Calculated properties

- Pt<sub>3</sub>Cu<sub>4</sub>Zn (Immm): r²SCAN E_above_hull 25 meV/atom, cohesive energy of the solid 4.52 eV atom⁻¹, DOS(E<sub>F</sub>) 0.33 per eV per atom, bare electronic specific heat coefficient γ 6.16 mJ/(mol K²), density ρ 14.23 g/cm^3, ΔE<sub>f</sub> with SOC -0.244 eV atom⁻¹
- LaCo2Zn (Pmma): r²SCAN E_above_hull 0.0 meV/atom, cohesive energy of the solid 3.89 eV atom⁻¹, DOS(E<sub>F</sub>) 0.44 per eV per atom, bare electronic specific heat coefficient γ 4.20 mJ/(mol K²), density ρ 7.43 g/cm^3
- Ca<sub>2</sub>YZn (P4mm): r²SCAN E_above_hull 60 meV/atom, cohesive energy of the solid 2.57 eV atom⁻¹, DOS(E<sub>F</sub>) 0.60 per eV per atom, bare electronic specific heat coefficient γ 5.64 mJ/(mol K²), density ρ 3.07 g/cm^3
- Li<sub>3</sub>AgHg (C2/c): r²SCAN E_above_hull 15 meV/atom, cohesive energy of the solid 1.86 eV atom⁻¹, DOS(E<sub>F</sub>) 0.30 per eV per atom, bare electronic specific heat coefficient γ 3.55 mJ/(mol K²), density ρ 6.53 g/cm^3, ΔE<sub>f</sub> with SOC -0.270 eV atom⁻¹
- BaPtIn2 (Cmcm): r²SCAN E_above_hull 0.0 meV/atom, cohesive energy of the solid 3.91 eV atom⁻¹, DOS(E<sub>F</sub>) 0.41 per eV per atom, bare electronic specific heat coefficient γ 3.84 mJ/(mol K²), density ρ 8.62 g/cm^3, ΔE<sub>f</sub> with SOC -0.764 eV atom⁻¹
- CoRuAlSi (Pmmm): r²SCAN E_above_hull 35 meV/atom, cohesive energy of the solid 5.43 eV atom⁻¹, DOS(E<sub>F</sub>) 0.22 per eV per atom, bare electronic specific heat coefficient γ 2.12 mJ/(mol K²), density ρ 7.57 g/cm^3
- Y<sub>4</sub>FeBi (C2/c): r²SCAN E_above_hull 91 meV/atom, cohesive energy of the solid 4.21 eV atom⁻¹, DOS(E<sub>F</sub>) 0.48 per eV per atom, bare electronic specific heat coefficient γ 6.78 mJ/(mol K²), density ρ 6.07 g/cm^3, ΔE<sub>f</sub> with SOC -0.291 eV atom⁻¹
- HfFe<sub>4</sub>B<sub>2</sub> (P4<sub>2</sub>/mnm): r²SCAN E_above_hull 152 meV/atom, cohesive energy of the solid 5.65 eV atom⁻¹, DOS(E<sub>F</sub>) 0.48 per eV per atom, bare electronic specific heat coefficient γ 7.98 mJ/(mol K²), density ρ 9.27 g/cm^3, ΔE<sub>f</sub> with SOC -0.307 eV atom⁻¹
- PdBi2 (Fm-3m): r2SCAN+rVV10 E_above_hull 0.0 meV/atom, cohesive energy of the solid 3.40 eV atom⁻¹, DOS(E<sub>F</sub>) 0.34 per eV per atom, bare electronic specific heat coefficient γ 2.40 mJ/(mol K²), density ρ 11.22 g/cm^3, ΔE<sub>f</sub> with SOC -0.167 eV atom⁻¹ [measured: PdBi2 (I4/mmm): Sommerfeld coefficient = 7.38 mJ/(mol K²) (at a low temperature, by relaxation calorimetry, on a single crystal); PdBi2 (froodite, C2/m): density = 11.5 g/cm³ (synthetic, measured)]
- Li<sub>3</sub>InU<sub>3</sub>Se<sub>8</sub> (R-3m): r²SCAN E_above_hull 43 meV/atom, cohesive energy of the solid 4.33 eV atom⁻¹, DOS(E<sub>F</sub>) 0.24 per eV per atom, bare electronic specific heat coefficient γ 8.5 mJ/(mol K²), density ρ 6.47 g/cm^3, ΔE<sub>f</sub> with SOC -1.402 eV atom⁻¹
- Co<sub>3</sub>Rh<sub>2</sub> (Immm): r²SCAN E_above_hull 44 meV/atom, cohesive energy of the solid 4.99 eV atom⁻¹, DOS(E<sub>F</sub>) 0.72 per eV per atom, bare electronic specific heat coefficient γ 8.45 mJ/(mol K²), density ρ 10.26 g/cm^3
- Rh2PdPt9 (P4/mmm): r²SCAN E_above_hull 9 meV/atom, cohesive energy of the solid 5.53 eV atom⁻¹, DOS(E<sub>F</sub>) 1.24 per eV per atom, bare electronic specific heat coefficient γ 35.2 mJ/(mol K²), density ρ 18.97 g/cm^3
- Ba<sub>6</sub>As<sub>2</sub>ON (P2<sub>1</sub>/c): r2SCAN+rVV10 E_above_hull 44 meV/atom, cohesive energy of the solid 4.12 eV atom⁻¹, DOS(E<sub>F</sub>) 0.42 per eV per atom, bare electronic specific heat coefficient γ 9.9 mJ/(mol K²), density ρ 5.53 g/cm^3
- NaPbCd<sub>2</sub>Cl<sub>8</sub> (P2/m): r2SCAN+rVV10 E_above_hull 67 meV/atom, cohesive energy of the solid 2.84 eV atom⁻¹, DOS(E<sub>F</sub>) 0.26 per eV per atom, bare electronic specific heat coefficient γ 7.4 mJ/(mol K²), density ρ 3.98 g/cm^3, ΔE<sub>f</sub> with SOC -1.365 eV atom⁻¹
- RhPdB (Fdd2): r²SCAN E_above_hull 0.0 meV/atom, cohesive energy of the solid 5.60 eV atom⁻¹, DOS(E<sub>F</sub>) 0.42 per eV per atom, bare electronic specific heat coefficient γ 2.94 mJ/(mol K²), density ρ 10.09 g/cm^3
- Y5In4Ga (P4/mmm): r²SCAN E_above_hull 42 meV/atom, cohesive energy of the solid 3.91 eV atom⁻¹, DOS(E<sub>F</sub>) 0.45 per eV per atom, bare electronic specific heat coefficient γ 10.6 mJ/(mol K²), density ρ 6.29 g/cm^3
- L12 ZrAl3 (Pm-3m): r²SCAN E_above_hull 24 meV/atom, cohesive energy of the solid 4.62 eV atom⁻¹, DOS(E<sub>F</sub>) 0.42 per eV per atom, bare electronic specific heat coefficient γ 3.96 mJ/(mol K²), density ρ 4.19 g/cm^3 [measured: ZrAl3 (tetragonal, I4/mmm): density = 4.1 g/cm³; ZrAl3 (tetragonal, I4/mmm): Sommerfeld coefficient = 2.7 mJ/(mol K²)]
- ZrVB3 (Cmcm): r²SCAN E_above_hull 119 meV/atom, cohesive energy of the solid 6.67 eV atom⁻¹, DOS(E<sub>F</sub>) 0.20 per eV per atom, bare electronic specific heat coefficient γ 2.35 mJ/(mol K²), density ρ 5.89 g/cm^3
- Zr<sub>4</sub>CoRh (I422): r²SCAN E_above_hull 31 meV/atom, cohesive energy of the solid 5.86 eV atom⁻¹, DOS(E<sub>F</sub>) 0.90 per eV per atom, bare electronic specific heat coefficient γ 12.66 mJ/(mol K²), density ρ 7.56 g/cm^3
- Hf<sub>4</sub>V<sub>2</sub>Ga<sub>3</sub>C<sub>3</sub> (C2/c): r²SCAN E_above_hull 31 meV/atom, cohesive energy of the solid 6.26 eV atom⁻¹, DOS(E<sub>F</sub>) 0.37 per eV per atom, bare electronic specific heat coefficient γ 10.6 mJ/(mol K²), density ρ 10.12 g/cm^3, ΔE<sub>f</sub> with SOC -0.744 eV atom⁻¹
- Sr5Ga2Sn5 (C2/m): r²SCAN E_above_hull 95 meV/atom, cohesive energy of the solid 3.20 eV atom⁻¹, DOS(E<sub>F</sub>) 0.42 per eV per atom, bare electronic specific heat coefficient γ 11.9 mJ/(mol K²), density ρ 5.02 g/cm^3, ΔE<sub>f</sub> with SOC -0.623 eV atom⁻¹
- Hf<sub>6</sub>FeZn<sub>5</sub> (Immm): r²SCAN E_above_hull 31 meV/atom, cohesive energy of the solid 4.39 eV atom⁻¹, DOS(E<sub>F</sub>) 0.51 per eV per atom, bare electronic specific heat coefficient γ 14.3 mJ/(mol K²), density ρ 11.55 g/cm^3, ΔE<sub>f</sub> with SOC -0.213 eV atom⁻¹
- CaNiGe (I4<sub>1</sub>md): r²SCAN E_above_hull 48 meV/atom, cohesive energy of the solid 4.08 eV atom⁻¹, DOS(E<sub>F</sub>) 0.51 per eV per atom, bare electronic specific heat coefficient γ 3.63 mJ/(mol K²), density ρ 4.83 g/cm^3
- ZrPdAgAl (F-43m): r²SCAN E_above_hull 86 meV/atom, cohesive energy of the solid 4.58 eV atom⁻¹, DOS(E<sub>F</sub>) 0.37 per eV per atom, bare electronic specific heat coefficient γ 3.44 mJ/(mol K²), density ρ 8.02 g/cm^3
- SrPd<sub>6</sub>In<sub>6</sub> (Immm): r²SCAN E_above_hull 50 meV/atom, cohesive energy of the solid 3.72 eV atom⁻¹, DOS(E<sub>F</sub>) 0.57 per eV per atom, bare electronic specific heat coefficient γ 17.3 mJ/(mol K²), density ρ 9.30 g/cm^3
- Ca<sub>8</sub>Au<sub>2</sub>N<sub>3</sub> (C2/m): r²SCAN E_above_hull 61 meV/atom, cohesive energy of the solid 3.74 eV atom⁻¹, DOS(E<sub>F</sub>) 0.29 per eV per atom, bare electronic specific heat coefficient γ 8.8 mJ/(mol K²), density ρ 4.01 g/cm^3, ΔE<sub>f</sub> with SOC -0.825 eV atom⁻¹
- ScZrIn (P6<sub>3</sub>/mmc): r²SCAN E_above_hull 1 meV/atom, cohesive energy of the solid 4.46 eV atom⁻¹, DOS(E<sub>F</sub>) 0.39 per eV per atom, bare electronic specific heat coefficient γ 2.79 mJ/(mol K²), density ρ 6.11 g/cm^3
- Pt<sub>2</sub>CuAl (P4/mmm): r²SCAN E_above_hull 11 meV/atom, cohesive energy of the solid 5.46 eV atom⁻¹, DOS(E<sub>F</sub>) 0.18 per eV per atom, bare electronic specific heat coefficient γ 1.68 mJ/(mol K²), density ρ 14.51 g/cm^3, ΔE<sub>f</sub> with SOC -0.721 eV atom⁻¹
- Sr<sub>2</sub>Ni<sub>2</sub>Zn<sub>15</sub> (R-3m): r²SCAN E_above_hull 71 meV/atom, cohesive energy of the solid 2.02 eV atom⁻¹, DOS(E<sub>F</sub>) 0.30 per eV per atom, bare electronic specific heat coefficient γ 13.7 mJ/(mol K²), density ρ 6.97 g/cm^3
- La<sub>2</sub>NiPt<sub>3</sub>Sn<sub>4</sub> (P-4m2): r²SCAN E_above_hull 19 meV/atom, cohesive energy of the solid 5.14 eV atom⁻¹, DOS(E<sub>F</sub>) 0.57 per eV per atom, bare electronic specific heat coefficient γ 13.5 mJ/(mol K²), density ρ 10.41 g/cm^3, ΔE<sub>f</sub> with SOC -0.861 eV atom⁻¹
- Ti<sub>2</sub>Te<sub>3</sub> (P-31c): r2SCAN+rVV10 E_above_hull 4 meV/atom, cohesive energy of the solid 4.34 eV atom⁻¹, DOS(E<sub>F</sub>) 0.46 per eV per atom, bare electronic specific heat coefficient γ 5.45 mJ/(mol K²), density ρ 6.32 g/cm^3, ΔE<sub>f</sub> with SOC -0.860 eV atom⁻¹
- TaMnGaC (P-3m1): r²SCAN E_above_hull 115 meV/atom, cohesive energy of the solid 5.76 eV atom⁻¹, DOS(E<sub>F</sub>) 0.36 per eV per atom, bare electronic specific heat coefficient γ 3.36 mJ/(mol K²), density ρ 10.25 g/cm^3, ΔE<sub>f</sub> with SOC -0.348 eV atom⁻¹